First-principles data

At the HSEsol level, anorpiment (As2S3) in P-1 (at 1 GPa) shows a calculated lowest direct band-gap energy E$_{dir}$ of 2.697 eV and a median photon energy hν for optical transitions of 5.888 eV. In experiments on As2S3 (phase not stated) at ambient pressure, the smallest direct gap is 2.9 eV (single crystal, 10 K, strong direct-transition edge, optical absorption).
At the HSE06 level, neodymium tantalate in #14 (remark: 4f levels left out) shows a calculated bandgap energy of 5.2 eV.
According to HSE06, T′-praseodymium cuprate in #139 has an electronic part of the relative permittivity (ε$_{el}$) of 4.75, an index of refraction of 2.18, a birefringence Δn of 0.268, a sub-bandgap reflectance of 0.137 and an electronic part of the polarisability (α$_{el}$) of 13.0 Å³ per formula unit.
According to HSE06, O$_{6}$RuSnY in #163 has a calculated bandgap energy of 2.5 eV.
According to r2SCAN, Nb4ZnSnC2 in P-6m2 has a 4d-projected local density of states at the Fermi level per eV per niobium atom of 0.84, a 3d-projected local density of states at the Fermi level per eV per zinc atom of 0.027, a 5s-projected local density of states at the Fermi level per eV per tin atom of 0.044, a 5p-projected local density of states at the Fermi level per eV per tin atom of 0.27 and a 2p-projected local density of states at the Fermi level per eV per carbon atom of 0.085.
At the r2SCAN+U level, monoclinic iron phosphate shows a T$_{N}$ of 52 K, a MFA critical temperature T$_{c}$ of 97 K and a paramagnetic Curie temperature θ$_{p}$ of -133 K. In experiments on FePO4 (P3121), the Néel temperature is 24 K (by susceptibility, neutrons and Mössbauer spectroscopy, on a powder). In experiments on FePO4 (trigonal, P3121), the Curie-Weiss temperature is -60 K.
According to r2SCAN, CuSn$_{4}$Sr in #11 has a real part of the dielectric constant at a wavelength of 633 nm of -15 and an imaginary permittivity ε″ at 633 nm of 28.
At the r2SCAN with HSE06 band edges level, Se on Si's site in Ag2BeSiSe4 in I-4 (remark: further charges may be stable) shows an unpaired-electron count n$_{unp}$ at a net charge of +1 of 1, an unpaired-electron count n$_{unp}$ at a net charge of 0 of 0.00, an unpaired-electron count n$_{unp}$ at a net charge of -1 of 1 and an unpaired-electron count n$_{unp}$ at a net charge of -2 of 0.00.